First-principles data

* TaMoPt<sub>2</sub> [Cmmm, #65]: DFT (r2SCAN) heat of formation -0.5 eV atom⁻¹
* ordered InAs<sub>0.2</sub>P<sub>0.8</sub> [I-4, #82]: r²SCAN+rVV10 heat of formation -0.4 eV atom⁻¹
* CaTe<sub>2</sub>O<sub>5</sub> [P2<sub>1</sub>/c, #14]: r²SCAN0 heat of formation -1.7 eV atom⁻¹
* MgGeAs2 [I-42d]: r²SCAN+rVV10 heat of formation -0.3 eV atom⁻¹
* BaAu2GaSn [P4/nmm]: DFT (r2SCAN) heat of formation -0.6 eV atom⁻¹
* PtCu<sub>3</sub> [I4/mmm, #139]: LAK (remark: doubtful: it includes the strain energy of another functional's geometry) heat of formation -0.2 eV atom⁻¹; vs experiment: PtCu3 (Pm-3m): formation enthalpy = -43.2 kJ/mol, or -0.112 eV per atom
* YHfAu4 [P4/mmm]: r²SCAN+SOC heat of formation -0.8 eV atom⁻¹
* NaBr3 [P-1]: DFT (r2SCAN) heat of formation -1.0 eV atom⁻¹
* Ca4Mg3Au [P4/mmm]: DFT (r2SCAN) heat of formation -0.3 eV atom⁻¹
* Sr2SnWO6 [P21]: DFT (r2SCAN) heat of formation -2.6 eV atom⁻¹
* Ti<sub>6</sub>Sn<sub>7</sub>O<sub>26</sub> [P-42<sub>1</sub>m, #113]: DFT (r2SCAN) heat of formation -2.5 eV atom⁻¹
* Al<sub>5</sub>PtNi<sub>2</sub> [I4/mmm, #139]: DFT (r2SCAN) heat of formation -0.6 eV atom⁻¹